Simulation summary

Ta3Nb5 (P4/mmm, #123), neutral vacancy on the Nb sublattice (VNb) (site 2 of 3), supercell size: 32 atoms, chemical potential limit: Nb-rich | r2SCAN+SOC (remark: doubtful: it includes the strain energy of another functional's geometry) | E_f 3.09 eV
CaAl2Si2-type BaMg2As2 | r2SCAN+rVV10 | volume 26.7 Å³ per atom
Zr6PdSb (Pm-3, #200) | PBEsol | enthalpy of formation -0.43 eV per atom
CuRh3O6 (Cmmm, #65) | r2SCAN+U | net magnetic moment μ 0.00 μB per atom
EuAl2AmO6 (Imm2, #44) | r2SCAN | magnetic moment at the Eu site 6.16 μ_B | magnetic moment at the Am site 5.32 μ_B
K2NiF4-type C2S (I4/mmm, #139), under 16 GPa pressure | r2SCAN | hole effective mass (harmonic mean over directions) 1.039 m₀
MgVO3 (Cmcm, #63) | vdW-DF2 | theoretical E_g 1.26 eV
LaCrO4Br (C2/m, #12) | r2SCAN | electron effective mass m* 8.60 m₀
Cd2Hg3S2Te3 (Imm2, #44), under 1.5 GPa pressure | PET-OMat-S (machine-learned potential) | volume 25.4 Å³ per atom
CrAl3 (C2/m, #12) | r2SCAN | mean atoms-in-molecules (AIM) charge on Cr -0.29 e | mean atoms-in-molecules (AIM) charge on Al 0.10 e
CdMnSe2 (Cm, #8), +1.6% (001) biaxial strain, out-of-plane dimension fixed | r2SCAN | nearest-neighbor distance averaged over all atoms 2.591 Å | distance from manganese to the closest atom in its first coordination shell 2.558 Å | maximum first-shell bond length around manganese 2.601 Å
Ba2HgTe2F2 (P-4m2, #115) | r2SCAN | electron effective mass m* 0.28 m₀
LaMg2 (P63/mmc, #194) | r2SCAN | ρ × λ (worst axis) 27.4 ×10⁻¹⁶ Ω m²
Fm-3m BaO(100) on P4/nmm CaHBr(001), fit 2 | r2SCAN+rVV10 | ideal work of separation (W_sep) 0.242 J/m^2 | minimum atom–atom distance between film and substrate 3.56 Å | interface dipole Δ 0.00381 eV
Ag2HgTcF8 (P2/m, #10) | r2SCAN | E_hull 15 meV/atom | cohesive energy 3.46 eV per atom | calculated density 5.82 g cm⁻³ | ΔH_f (incl. SOC) -1.826 eV per atom
Rb2PuI2Cl4 (C2/m, #12) | r2SCAN+rVV10 | volume 35.4 Å³ per atom
CuMnIrS4 (Imma, #74) | r2SCAN | saturation magnetization 0.30 T | spin polarisation P(E_F) 77 %
CsKCa2Bi2 (P4mm, #99) | PBEsol | elastic stiffness coefficient c33 26.93 GPa | elastic stiffness coefficient c44 5.06 GPa | median of the energy distribution of optical transitions 3.003 eV | Voigt-Reuss-Hill Poisson ratio ν_VRH 0.294 | polycrystalline longitudinal elastic wave velocity v_l 2.545 km/s | shear sound speed (polycrystalline) 1.376 km/s
ilmenite nickel titanium oxide (R-3, #148) | TM (remark: doubtful: it includes the strain energy of another functional's geometry) | enthalpy of formation -2.23 eV per atom [experimental value: formation enthalpy = -1201 kJ/mol, or -2.4904 eV/atom (298 K)]
magnesium acetylide (MgC2) (P42/mnm, #136) | r2SCAN+rVV10 | bulk modulus 85 GPa
K5NaO3 (C2/m, #12) | r2SCAN shifted to the HSE06 gap | theoretical E_onset − E_g 0.18 eV | E_onset (direct absorption, α = 10/μm) 2.81 eV | coefficient of direct absorption for 589 nm light 0.81 per μm | ideal solar cell efficiency η (thickness L = 0.5 μm, direct absorption) 18.6 %
FeNi8(301) slab (I4/mmm, #139), terminated by FeNi8 over FeNi8 | r2SCAN | WF 4.94 eV
1T-NbS2 (P-3m1) | r2SCAN+rVV10 (remark: has imaginary modes; without LO-TO splitting) | top zone-centre optical mode 400 cm-1 [experimental value: NbS2 (3-layer polytype, R3m): highest zone-centre phonon = 450 cm⁻¹ (Raman spectroscopy)]
CeRh6Ge4 (P-6m2) | r2SCAN | plasma energy 2.29 eV | rms band velocity at the Fermi level 2.21 ×10⁵ m/s | ρ_0 × λ 25.7 ×10⁻¹⁶ Ω m² | min. plasma freq. 2.04 eV | maximum plasma energy ħω_p 2.72 eV | resistivity × MFP along the best axis 17.9 ×10⁻¹⁶ Ω m²
PbTiO3 (R-3c) | HSE06 | onset energy of strong light absorption (abs. coeff. 10/μm) 4.078 eV | R(589 nm) 19.67 % | index of refraction at 589 nm 2.594 | imaginary refractive index (589 nm) 0.000 | index of refraction at 193 nm 2.637 | imaginary refractive index (193 nm) 1.706 [experimental value: PbTiO3 (P4mm): refractive index = 2.668 (ceramic, at 633 nm, 300 K, ellipsometry)]
C3H9NOSi (P21/c, #14) | r2SCAN+rVV10 | enthalpy of formation -0.18 eV per atom
CsBaSiO3(OH) (P21, #4) | r2SCAN | average Bader volume per Cs atom 34.8 Å³ | average Bader volume per Ba atom 27.2 Å³ | average Bader volume per H atom 1.3 Å³ | average Bader volume per Si atom 2.9 Å³ | average Bader volume per O atom 18.3 Å³
VCoSi (F-43m, #216) | B3PW91 | theoretical E_g 1.85 eV
LSAO (SrLaAlO4) (I4mm, #107), T = 300 K | r2SCAN | lattice thermal conductivity 9.4 W m-1 K-1 | κ_lat without phonon-isotope scattering 9.5 W m-1 K-1 | κ_ph with boundary scattering for 100 nm grains 5.8 W m-1 K-1 | lattice component of thermal diffusivity 3.6 mm²/s | ρc_v 2.59 MJ/(m³ K) | heat-capacity-weighted anharmonic phonon linewidth as a percentage of frequency 2.2 [experimental value: SrLaAlO4 (I4/mmm): thermal conductivity = 6.1 W/(m K) (single crystal, Yb-doped laser crystal)]
TlVO(SO4)2 (P212121, #19) | r2SCAN | elastic constant C11 118 GPa | elastic constant C12 20.6 GPa | elastic constant C13 27.2 GPa | elastic constant C22 42.3 GPa | elastic constant C23 17.8 GPa | elastic constant C33 32.8 GPa
Ca2PdZn2 (Immm, #71) | r2SCAN | temperature coefficient of resistance (TCR) at room temperature 0.35 % per K | electrical resistivity at 77 K 3.8 uOhm cm | ρ_wire (8 nm, 300 K, best of three axes) 27 uOhm cm | electronic mean free path λ at room temperature weighted by contribution to the current 7.6 nm | Drude momentum relaxation time at room temperature 11 fs | κ_e (Wiedemann–Franz, 300 K) 37 W m-1 K-1
IrTaO4 (I41md), electrons | r2SCAN+SOC (remark: The undoped crystal's own electrons and holes change the coefficient by 10 μV/K or more up to 10¹⁸ per cm³ at 900 K, and the second set's often at heavier doping and lower temperature too. Those values hang on the gap, and on giving electrons and holes the same relaxation time. r2SCAN usually makes a gap too narrow. HSE06 gives these bands a gap of 2.34 eV) | Seebeck coefficient at room temperature and a carrier concentration of 1e+18 cm⁻³ -616 μV K⁻¹ | Seebeck coefficient at room temperature and a carrier concentration of 1e+19 cm⁻³ -418 μV K⁻¹ | Seebeck coefficient at room temperature and a carrier concentration of 1e+20 cm⁻³ -224 μV K⁻¹ | Seebeck coefficient at room temperature and a carrier concentration of 1e+21 cm⁻³ -89 μV K⁻¹